DFT results

Task: estimate the PET-OMAD-S+D3(BJ) (machine-learned potential) result for BaSeSO6 [R3, rhombohedral] ((0001) biaxial strain, ε = +1.6%).
Answer: volume 22.8 Å³/atom

Q: What does r²SCAN give for ZrIrAs [P-43m]?
A: The volume is 20.1 Å³/atom.

Task: estimate the GGA-PBEsol result for beryllium silver tin telluride (BeAg2SnTe4) [I-42m, tetragonal].
Answer: volume 29.4 Å³/atom

Q: What does GGA-PBEsol give for Hf4ON [Cmmm, orthorhombic]?
A: The volume is 15.1 Å³/atom.

Task: estimate the HSE result for InGa5B2Sb8 [R3m].
Answer: volume 26.8 Å³/atom

Task: estimate the r2SCAN+U result for niobium vanadium fluoride (NbVF6) [Fm-3m, cubic].
Answer: volume 16.4 Å³/atom

Q: What does r2SCAN+rVV10 give for L12 FePt3 [Pm-3m] (remark: not the ground state)?
A: The volume is 14.5 Å³/atom.
As measured, it has a volume of 14.42 Å³/atom (diffraction).

Task: estimate the HSE result for MnPd8 [I4/mmm].
Answer: volume 15.0 Å³/atom

Task: estimate the r²SCAN result for calcium thulium sulfide (CaTm2S4) [Pnma, orthorhombic].
Answer: volume 22.9 Å³/atom

Task: estimate the r2SCAN+rVV10 result for the La-Cu-Bi compound La3Cu3Bi4 [I-43d, cubic].
Answer: volume 25.2 Å³/atom

Q: What does r2SCAN+rVV10 give for AlCdSbS [R3m, rhombohedral]?
A: The volume is 27.0 Å³/atom.

Task: estimate the rVV10 result for ordered Hf0.5Zr0.5Se1.5Te0.5 [P3m1, trigonal] (-2.25% strain applied along the [1-100] axis).
Answer: volume 26.9 Å³/atom